Simulation summary

(11-23)-oriented aluminum chloride surface in R-3c, No. 167
functional: r2SCAN
surface formation energy: 0.11 J m-2

Hf24.7Ti8.7O66.7 glass
functional: r²SCAN+rVV10
remark: a learned potential made the glass; this method failed its lab check; its conductivities tend to be low
AF thermal conductivity at 100 K: 0.405 W/(m K)
AF thermal conductivity at 150 K: 0.574 W/(m K)
AF thermal conductivity at 200 K: 0.707 W/(m K)
AF thermal conductivity at 250 K: 0.805 W/(m K)
AF thermal conductivity at 400 K: 0.965 W/(m K)
AF thermal conductivity at 500 K: 1.02 W/(m K)

Ir1 O6 Sr2 Zn1 in P-1, No. 2
functional: r2SCAN
formation energy relative to the convex hull: 0.0 meV atom⁻¹
cohesive energy (E_coh): 4.93 eV per atom
crystallographic density Dx: 7.11 g cm⁻³
E_form (SOC): -2.017 eV per atom

MgAl6O10 in Cm
functional: r²SCAN shifted to the HSE06 gap
refractive index in the long-wavelength limit: 1.68
optical dielectric constant: 2.82
589 nm refractive index: 1.69
Δn (long-wavelength limit): 0.004
birefringence at a wavelength of 589 nm: 0.004
νd: 80
expt.: MgAl6O10 (spinel, Fd-3m): refractive index 1.7266 (at 589 nm, synthetic)

hexagonal InGaO3 in P63/mmc, No. 194, nitrogen replacing oxygen, 2b site (0, 0, 0.25), under growth conditions most favorable to the defect
functional: r²SCAN with HSE06 band edges
defect formation energy ΔHD,q (q = 0, EF = EV): 2.07 eV
defect formation energy ΔHD,q (q = -1, EF = EV): 4.84 eV

Al1 Co2 Fe2 in R-3m, No. 166
functional: r²SCAN+DMFT at 600 K with a fixed double counting, paramagnetic
Eg (DMFT, paramagnetic): 0.0 eV
largest equal-time local moment ⟨m_z²⟩^(1/2) from dynamical mean-field theory (DMFT): 2.46 μB
long-time μ_loc (DMFT): 2.07 μB

Al4 Ni3 Pt1 in R3, No. 146
functional: r2SCAN
shear modulus G: 87.4 GPa
Young's modulus: 225 GPa
transverse contraction ratio: 0.29
crystallographic density Dx: 7.83 g cm⁻³
bulk modulus (K): 177 GPa
elastic anisotropy (universal index): 0.05

orthorhombic yttrium tungstate in Pbcn, No. 60
functional: HSE06
computed band gap: 6.18 eV

C1 Cr1 Ta1 in Pmmn, No. 59
functional: r2SCAN
total magnetic moment per atom: 0.00 Bohr magnetons per atom

Mg5Au2In2 in Cmce
functional: r2SCAN
volume-normalised absorption cross-section of a small spherical particle in water over 400–700 nm: 8.8 μm²/μm³
volume-normalised absorption cross-section of a small spherical particle in water over 700–1350 nm: 2.0 μm²/μm³

Hf1 Rh1 Sc1 Zr1 in P4mm, No. 99
functional: r2SCAN
volume-normalised absorption cross-section of a small spherical particle in water over 400–700 nm: 17 μm²/μm³
volume-normalised absorption cross-section of a small spherical particle in water over 700–1350 nm: 5.0 μm²/μm³

(10-12)-oriented Cu1 Ho1 Pb1 surface in P63mc, No. 186, terminated by Cu over Pb
functional: r2SCAN
work function Φ: 3.75 eV

indium sulfide in Cm, No. 8
functional: r²SCAN+rVV10
5s orbital population per In atom (occupied states): 0.9
In 5s-band center vs. VBM (occupied states): -5.73 eV
5p orbital population per In atom (occupied states): 1.5
3p orbital population per S atom (occupied states): 4.6
S 3p-band center vs. VBM (occupied states): -2.10 eV

α-beryllium oxide, -3.6% [1-100] uniaxial strain, lateral dimensions fixed
functional: MS1
computed band gap: 8.73 eV
expt.: unstrained BeO (wurtzite, P63mc): band gap 10.6 eV

Au2 Zn1 in I4/mmm, No. 139
functional: r2SCAN
volume-normalised absorption cross-section of a small spherical particle in water over 400–700 nm: 26 μm²/μm³
volume-normalised absorption cross-section of a small spherical particle in water over 700–1350 nm: 0.97 μm²/μm³

SrMg2Zn2Si2 in R-3m
functional: r2SCAN
ΔHf: -0.21 eV per atom

(211)-oriented B2 Si1 Ti1 W4 surface in I4/mcm, No. 140
functional: r2SCAN
surface formation energy: 3.06 J m-2

Nb7 Rh1 in R-3m, No. 166
functional: r2SCAN
elastic tensor component C11: 270 GPa
elastic tensor component C12: 141 GPa
elastic tensor component C13: 154 GPa
elastic tensor component C33: 269 GPa
elastic tensor component C44: 71.2 GPa
elastic tensor component C14: 13.6 GPa

cristobalite-type PNO in I212121, No. 24
functional: r2SCAN
cell parameter a: 4.447 Å
unit-cell parameter b: 4.773 Å
cell length c: 7.024 Å
crystallographic density Dx: 2.717 g cm⁻³
average nearest-neighbour interatomic distance: 1.574 Å
shortest center-to-vertex distance in the P coordination polyhedron: 1.563 Å

Ga1 Mg1 Pt1 Ru1 in F-43m, No. 216
functional: r2SCAN
DOS at EF with SOC: 0.30 per eV per atom

Al1 P1 S2 Se2 in P222, No. 16
functional: DD-r²SCANH
computed widest band gap in the vicinity of the Fermi level: 3.302 eV
computed highest occupied to lowest unoccupied eigenvalue gap: 3.302 eV

B1 Cu1 S1 Se1 in Cc, No. 9, manganese replacing copper
functional: r²SCAN with HSE06 band edges
(0/+1) thermodynamic transition level above the valence band edge: 1.72 eV
(0/+1) thermodynamic transition level below the conduction band edge: 0.66 eV

Cs2 O12 P4 Sr1 in I-4, No. 82
functional: r2SCAN
effective mass of electrons: 0.54 mₑ

film of hexagonal Si3N4 (0001) on α-SrUO4 (01-12)
functional: r²SCAN+rVV10 with HSE06 band edges
valence band offset Ev(film) − Ev(substrate): 2.04 eV
conduction band offset Ec(film) − Ec(substrate): 4.47 eV

Ba3 Cu2 O5 in Immm, No. 71
functional: Boltzmann equation in the hybrid HSE06
remark: without scattering by spins
ratio of κL along the most conductive direction to that along the least conductive at room temperature (Boltzmann transport, HSE06): 1.42
κL along the lowest-κ direction at room temperature (HSE06, BTE): 3.74 W/(m K)
Tr(κph)/3 at room temperature at the HSE06 level: 4.47 W/(m K)

Na2 Pd3 Se4 in Fmmm, No. 69
functional: r²SCAN+D3(BJ)
atomic volume: 22.1 Å^3/atom

In2 Sr1 in P63/mmc, No. 194
functional: r2SCAN
real part of the dielectric constant at a wavelength of 633 nm: -14
imaginary dielectric function ε2(633 nm): 50

diamond cubic Si in Fd-3m, interstitial Ta
functional: r²SCAN with HSE06 band edges
ZPL (h⁺ capture at q = 0): 0.63 eV
dFC (hole capture, initial charge state 0): 0.12 eV
average phonon energy ⟨ħω⟩ for hole trapping at a defect of charge 0: 32 meV
lower limit on the Huang–Rhys factor for hole capture by a center of charge 0: 3.8
classical energy barrier for hole capture by multiphonon emission at charge 0: 0.54 eV
free-to-bound emission peak (radiative hole capture, initial q = 0): 0.51 eV

Fe1 Ga2 Pt9 in P4/mmm, No. 123
functional: r2SCAN
computed SOC-corrected band gap: 0.00 eV

GdCo3B2 in P6/mmm
functional: r2SCAN
ΔHf: -0.37 eV per atom

Cs6Au2H3Cl in C2/m
functional: r²SCAN+rVV10
mean Bader charge on cesium atoms: 0.77 e
mean Bader charge on gold atoms: -0.75 e
mean Bader charge on hydrogen atoms: -0.76 e
mean Bader charge on chlorine atoms: -0.85 e

molybdenum trioxide in P212121, No. 19
functional: r2SCAN
ΔHf: -1.95 eV per atom
expt.: MoO3 (orthorhombic, Pnma): formation enthalpy -745 kJ/mol (298 K)